First-principles data

## SnBa2OF6 (Cc, no. 9)
r²SCAN results
remark: without LO-TO splitting
maximum zone-center phonon frequency (no LO-TO splitting): 799 cm-1

## Ta3ZnN (Cmcm), (010) surface, ending in Zn over 2 Ta
r²SCAN results
outward relaxation of surface Zn atoms relative to the slab center: 0.18 Å

## cubic AlNa3H6
r²SCAN results
remark: has imaginary modes; without LO-TO splitting
maximum zone-center phonon frequency (no LO-TO splitting): 1733 cm-1
measured: AlNa3H6 (P21/c): highest zone-centre phonon = 1556 cm⁻¹ (Raman)

## SnCuAg2Te4 (I-42m, no. 121)
r²SCAN+rVV10 results
nearest-neighbour Cu–Te distance: 2.55 Å
nearest-neighbour Ag–Te distance: 2.74 Å
nearest-neighbour Sn–Te distance: 2.80 Å

## AgSb5O13 (Cmcm)
r²SCAN results
heat capacity per unit mass at constant volume and 298 K: 0.377 J g⁻¹ K⁻¹

## Hg3CuRb4F12 (I4/mmm, no. 139)
HSE06 results
max abs(m) in Cu atomic spheres: 0.82 Bohr magnetons

## amorphous Al65Hf19La16 oxide
r²SCAN+rVV10 results
remark: a learned potential made the glass
high-frequency dielectric constant: 3.37
zero-frequency dielectric constant: 13.0

## ScIrSi (Pnma), electrons
r²SCAN with spin–orbit coupling results
remark: The undoped crystal's own electrons and holes change the coefficient by 10 μV/K or more up to 10²¹ per cm³ at 300 K, up to 10²¹ at 600 K and up to 10²¹ at 900 K, and the second set's often at heavier doping and lower temperature too. Those values hang on the overlap, and on giving electrons and holes the same relaxation time. HSE06 gives these bands no gap
Seebeck coefficient (1e+18 cm⁻³ doping, 900 K): -11 μV/K
Seebeck coefficient (1e+19 cm⁻³ doping, 900 K): -12 μV/K
Seebeck coefficient (1e+20 cm⁻³ doping, 900 K): -12 μV/K
Seebeck coefficient (1e+21 cm⁻³ doping, 900 K): -20 μV/K

## InZn2Ti2 (Cmmm, no. 65)
r²SCAN results
CIELAB lightness L*: 76
a* (CIELAB colour): 0.00
CIELAB b*: 6
C*: 6

## BaGe (P-1, no. 2)
PBEsol results
density of states within about 0.2 eV of the Fermi energy: 0.503 states/eV per atom
Voigt–Reuss–Hill shear modulus: 15.07 GPa
E_VRH: 38.86 GPa
polycrystalline Poisson's ratio ν (Hill average): 0.289
speed of sound (longitudinal, polycrystalline): 2.936 km s⁻¹
polycrystalline shear wave velocity: 1.598 km s⁻¹

## amorphous Ta55Hf45 oxide
r²SCAN with HSE06's shift results
remark: a learned potential made the glass
theoretical band gap energy by the Tauc method: 4.853 eV
index of refraction at 633 nm: 2.087

## TaSbSe4 (C2/m, no. 12)
r²SCAN+rVV10 results
ħω_p (intraband, unscreened): 1.93 eV
smallest eigenvalue of the unscreened plasma frequency tensor: 0.67 eV
ħω of the lowest plasmon: 19.01 eV
percentage of solar radiation absorbed by an opaque slab: 59 %
hyperbolic spectral bandwidth Δ(ħω): 0.02 eV

## RuSi2 (C2/m, no. 12), (20-3) face
r²SCAN results
E_surf: 1.80 J m⁻²

## PN2H (P212121, no. 19)
r²SCAN+rVV10 results
average volume per atom: 9.5 Å³ per atom

## amorphous germanium-arsenic-sulfur (34 at.% Ge, 35 at.% As and 31 at.% S)
r²SCAN+rVV10 results
remark: a learned potential made the glass
dens.: 4.112 g/cm3
Young's modulus of elasticity: 38.547 GPa
average coordination number Z: 3.040
average bond length d_avg: 2.395 Å
energy of formation from the elements: -0.068 eV/atom

## InBi3S6 (P21/m, no. 11)
r²SCAN results
crystallographic density Dx: 5.79 g/cm3
energy relative to competing phases: 41 meV/atom
cohesive energy Ec: 3.15 eV/atom